Calculated properties

When intermetallic CsNaPdBi$_2$ (space group No. 63) is calculated with r2SCAN + spin-orbit coupling, the spin splitting of the valence band is 0.00 meV, the valence-band linear Rashba/Dresselhaus spin-splitting coefficient is 0.00 eV Å, the spin-splitting energy ΔE (CB) is 0.00 meV and the conduction-band spin-splitting coefficient α is 0.00 eV Å. We ran HSE06 hybrid DFT on interstitial S in 2H-SnS2 (space group P-3m1) (remark: further charges may be stable) and found that its (4+/2+) level relative to the valence band maximum is 0.82 eV, its (4+/2+) level's depth below the conduction band minimum is 1.50 eV, its (2+/0) level relative to the valence band maximum is 1.14 eV and its (2+/0) level's depth below the conduction band minimum is 1.18 eV. When Ti$_6$CTe (space group No. 166) is calculated with r2SCAN meta-GGA, the electronic density of states at the Fermi level N(E$_F$) is 0.65 per eV per atom. We ran r2SCAN+U on samarium erbium chromium oxide (SmErCr$_2$O$_8$) (space group No. 22) and found that its effective density of states for holes at room temperature is 3.5e+20 per cm³, its ΔE to next VB (same spin) is 0.01 eV and its energy distance to the opposite-spin VBM is 2.12 eV. We ran r2SCAN meta-GGA on intermetallic ScNbCo$_4$ (space group No. 216) (+2% biaxial strain in the (110) plane, other dimensions held) and found that its lowest optical-branch frequency at the BZ center (negative for an imaginary mode) is 78.81 cm-1. We ran r2SCAN meta-GGA on RbAgC2 (space group P4/mmm) (on the lattice of KAgC2) and found that its lowest optical-branch frequency at the BZ center (negative for an imaginary mode) is 39.58 cm-1, its direction-averaged optical dielectric constant is 3.417, its directionally averaged long-wavelength refractive index is 1.849 and its signed birefringence (n$_ε$ − n$_ω$) is 0.456. We ran r2SCAN+rVV10 on a Rh(111) coating on NiSi(011) (MnP structure) and found that its separation between the metal and substrate slabs is 1.66 angstrom. When rhombohedral BiAlO$_3$ (space group No. 161) is calculated with GW (G0W0 from r2SCAN), the theoretical minimum vertical gap between the valence and conduction bands is 4.47 eV, the VBM quasiparticle weight Z is 0.77, the quasiparticle renormalization factor Z at the CBM is 0.83, the theoretical band gap with SOC is 4.00 eV and the theoretical minimum direct band gap with spin-orbit coupling is 4.06 eV. We ran r2SCAN+rVV10 on Fd-3m La$_2$Hf$_2$O$_7$(110) covered by Cmcm La$_3$TaO$_7$(001) and found that its W$_{sep}$ is 1.71 J/m2 and its closest atomic contact across the interface is 1.93 angstrom. When Cs3KAg4O4 (space group P1) is calculated with SevenNet-l3i5 (machine-learned potential), the average volume per atom is 29.9 Å^3/atom. When a nitrogen–yttrium defect pair (N$_\text{O}$–Y$_\text{Zr}$) in zircon (ZrSiO$_4$) is calculated with r2SCAN meta-GGA (remark: N_O–Y_Zr(+4) may not be converged; the host may rearrange around N_O–Y_Zr(+4)), the metastable (4+/3+) level relative to the valence band maximum is 0.63 eV. We ran PBEsol+D3(BJ) on strontium aluminum fluoride (SrAlF$_6$) (space group No. 225) (+1.2% biaxial strain in the (001) plane) and found that its near-Fermi-level density of states (DOS, window half-width ≈ 0.2 eV) is 1.652 states/eV per atom, its strain energy E$_s$ is 1.654 meV per atom and its average in-plane normal stress (+ tensile, − compressive) is 1.552 GPa. When holes in NbBr4 (space group C2/m) is calculated with HSE06 + spin-orbit coupling (remark: The holes are so heavy that they may hop rather than move in bands, which the calculation assumes), the S at carrier concentration 1e+18 cm⁻³ and T = 900 K is 819 μV K⁻¹, the S at carrier concentration 1e+19 cm⁻³ and T = 900 K is 626 μV K⁻¹, the S at carrier concentration 1e+20 cm⁻³ and T = 900 K is 428 μV K⁻¹ and the S at carrier concentration 1e+21 cm⁻³ and T = 900 K is 232 μV K⁻¹. We ran r2SCAN+rVV10 on C$_6$H$_5$N$_3$O$_2$ (space group No. 19) and found that its E$_{hull}$ is 511 meV per atom, its crystal binding energy relative to isolated atoms is 4.83 eV atom⁻¹ and its ρ is 1.65 g cm⁻³. When BiMgO(AsO$_4$) (space group No. 2) is calculated with HSE06 hybrid DFT, the theoretical energy band gap is 4.85 eV. We ran r2SCAN+rVV10 on hexagonal antiperovskite Ba$_3$BiN and found that its vibrational contribution to the free energy at 50 K is 20 meV per atom, its vibrational contribution to the free energy at 100 K is 12 meV per atom, its vibrational contribution to the free energy at 200 K is -20 meV per atom, its vibrational contribution to the free energy at 298 K is -62 meV per atom, its vibrational contribution to the free energy at 600 K is -237 meV per atom and its vibrational contribution to the free energy at 1000 K is -527 meV per atom. We ran r2SCAN meta-GGA on CaMnOS (space group No. 36) and found that its theoretical energy band gap is 2.62 eV. We ran HSE06 + spin-orbit coupling on holes in chalcopyrite ZnSiAs2 (space group I-42d) and found that its maximum power factor divided by relaxation time at room temperature with a Seebeck coefficient magnitude of at least 100 μV/K is 7.5 ×10¹⁰ W/(m K² s) and its maximum power factor divided by relaxation time at 600 K with a Seebeck coefficient magnitude of at least 100 μV/K is 31 ×10¹⁰ W/(m K² s). We ran r2SCAN+rVV10 on MoTe$_2$ (molybdenum ditelluride) (space group No. 187) and found that its E$_{hull}$ is 11 meV per atom, its crystal binding energy relative to isolated atoms is 3.96 eV atom⁻¹, its ρ is 7.32 g cm⁻³ and its formation enthalpy with spin-orbit coupling is -0.286 eV atom⁻¹. As measured, MoTe2 (P21/m) has a formation enthalpy of -84 kJ/mol (powder, 298.15 K, quoted from O'Hare and Hope). As measured, MoTe2 (P63/mmc) has a cohesive energy of 4.05 eV per atom (heats of formation). As measured, MoTe2 (hexagonal, P63/mmc) has a density of 7.7 g/cm³ (298 K). When InSe (indium monoselenide) (space group No. 12) (-4.5% uniaxial strain along [001]) is calculated with rVV10 (remark: doubtful: it relaxed to a cell whose proportions differ from the given one's by over 8%), the lowest optical-branch frequency at the BZ center (negative for an imaginary mode) is 45.27 cm-1. We ran r2SCAN+rVV10 on Sb and Te on each other's sites in delta-Sb$_2$Te (charge: 0) and found that its antisite pair formation energy (nearby sites) is 0.21 eV. We ran r2SCAN meta-GGA on a Heusler Ni$_2$TiGa(1 1 1) slab (space group No. 225) (Ti termination above Ni and, on the other side, Ni termination above Ga) and found that its mean specific surface energy is 2.17 J/m2 and its isotropic part of the mean tensile surface stress is 2.5 N/m. When a chromium dopant on a lanthanum site (Cr$_\text{La}$) in La$_4$SiO$_8$ (space group No. 62) (site 4c at 0.01 0.25 0.01) is calculated with r2SCAN with HSE06 band edges, the (3+/2+) level relative to the valence band maximum is 0.95 eV, the (3+/2+) level's depth below the conduction band minimum is 4.75 eV, the (2+/+) level relative to the valence band maximum is 1.83 eV, the (2+/+) level's depth below the conduction band minimum is 3.87 eV, the (+/0) level relative to the valence band maximum is 2.75 eV and the (+/0) level's depth below the conduction band minimum is 2.95 eV. We ran r2SCAN+rVV10 on intermetallic Cs$_2$RbScBi$_2$ (space group No. 72) and found that its effective mass of electrons is 0.39 m₀. When PuC$_{10}$O$_2$N$_2$H$_{10}$Cl$_4$ (space group No. 2) is calculated with r2SCAN+rVV10, the Pugh ratio (K/G) is 3.22, the longitudinal speed of sound is 3.20 km s⁻¹, the transverse speed of sound is 1.50 km s⁻¹, the mean sound velocity v$_m$ is 1.69 km s⁻¹, the Debye temperature is 217 K and the minimum lattice thermal conductivity is 0.64 W/(m K). We ran HSE06 hybrid DFT on tungsten selenide (WSe$_4$) (space group No. 124) and found that its average volume per atom is 22.0 Å^3/atom. We ran WC on orthorhombic tridymite (silicon dioxide) (space group No. 20) (+1% uniaxial strain along [100]) and found that its effective mass of electrons is 1.30 m₀. In the lab, SiO2 (amorphous) shows an electron mass of 0.5 m_e (film, tunnelling effective mass, thermally grown thin oxide, Fowler-Nordheim tunnelling). When TlSmTe2 (space group R-3m) (at 300 K) is calculated with r2SCAN+rVV10, the lattice contribution to the thermal conductivity is 1.3 W/(m K), the lattice contribution to thermal conductivity in the isotopically pure limit is 1.3 W/(m K), the κ$_{ph}$ with boundary scattering for 100 nm grains is 0.97 W/(m K), the lattice thermal diffusivity α$_L$ is 1.1 mm²/s, the isochoric volumetric heat capacity is 1.16 MJ/(m³ K) and the anharmonic linewidth/frequency (heat-capacity-weighted, %) is 3.4. When InP/ZnSe0.375Te0.625 on InP(110) is calculated with HSE06 + spin-orbit coupling, the valence band offset of InP with respect to ZnSe$_{0.375}$Te$_{0.625}$ is -0.188 eV, the theoretical band gap E$_g$ of InP is 1.384 eV and the theoretical band gap E$_g$ of ZnSe$_{0.375}$Te$_{0.625}$ is 1.838 eV. We ran r2SCAN meta-GGA on tantalum chromium carbide (Ta$_3$Cr$_3$C) (space group No. 227) and found that its total magnetic moment per atom is 0.00 μB/atom. When titanium oxide (Ti$_5$O$_2$) (space group No. 15) is calculated with r2SCAN meta-GGA, the Ti 3d partial density of states at the Fermi level per eV per Ti atom is 0.50 and the O 2p partial density of states at the Fermi level per eV per O atom is 0.024. When intermetallic MnCu$_3$ (space group No. 221) is calculated with r2SCAN + spin-orbit coupling, the m$_L$(Cu) with spins along the c direction is 0.006 Bohr magnetons and the orbital moment μ$_L$ of Cu for spins parallel to the a axis is 0.007 Bohr magnetons.